CaMg2Sb2 (P-3m1) | PET-OMAD-S (machine-learned potential) | κl,avg (300 K): 4.449 W m-1 K-1 | phonon thermal conductivity κph in the plane normal to c at room temperature: 4.428 W m-1 K-1 | lattice thermal conductivity parallel to c (300 K): 4.492 W m-1 K-1 | direction-averaged lattice contribution to the thermal conductivity at room temperature with every element isotopically pure: 4.497 W m-1 K-1 [experiment: thermal conductivity 4.55 W/(m K) (polycrystal, 295 K, laser flash)]